DFT results

With r²SCAN0, we obtain for vacancy-ordered double perovskite Cl6HfRb2 (space group Fm-3m, cubic) a calculated least direct gap of 6.55 eV, a density of 3.54 g/cm³ and an energy above competing phases of -103 meV/atom.

Calculations on HfN2U (space group P42/mmc, tetragonal) with r2SCAN meta-GGA yield a net magnetic moment of 0.4 μB/atom.

With HSEsol, we obtain for AgFr2S4Ta (space group Fddd, orthorhombic) a volume of 33 Å³/atom.

With r2SCAN meta-GGA, we obtain for CaFeN2 (space group I-42d) a density of 4.16 g/cm³, a cohesive energy of 4.63 eV/atom and a states at Fermi level of 0.31 per eV per atom.

With DFT (PBEsol), we obtain for marcasite FeS2 (space group Pnnm, orthorhombic) a lowest optical phonon at the zone centre (negative if imaginary) of 209.0 cm⁻¹, a mean lattice thermal conductivity at 300 K of 69.24 W/(m K) and a mean lattice thermal conductivity at 300 K with a single isotope of each element of 75.41 W/(m K). When FeS2 (Pa-3) is measured, the thermal conductivity is 40 W/(m K) (polycrystal, 300 K).

Calculations on Sr2FeTiO6 (space group R-3m) with r2SCAN meta-GGA yield a volume of 12 Å³/atom.

With DFT (PBEsol), we obtain for AlCNZr (space group R3m, rhombohedral) a bulk modulus of 225 GPa.

Calculations on Sc5Si3 (space group I4/mcm, tetragonal) with DFT (PBE) yield a formation energy of -0.7 eV/atom. In experiments on Sc5Si3 (P63/mcm), the formation enthalpy is -719.1 kJ/mol (solute-solvent drop calorimetry at 1473 K).

Calculations on AgF2Na (space group R-3m, rhombohedral) with DFT (PBEsol) yield a static dielectric constant of 9.

Calculations on Gd5P5Ru2 (space group I4/mmm, tetragonal) with r2SCAN meta-GGA yield a volume of 22 Å³/atom.

With r²SCAN+U, scaled to measurement, we obtain for As2O6Zn3 (space group Pbam, orthorhombic) an energy of Mn²⁺'s emission from r2SCAN+U of 2.29 eV.

With DFT (PBE), we obtain for B4CeW4 (space group P42/n, tetragonal) a formation energy of -0.3 eV/atom.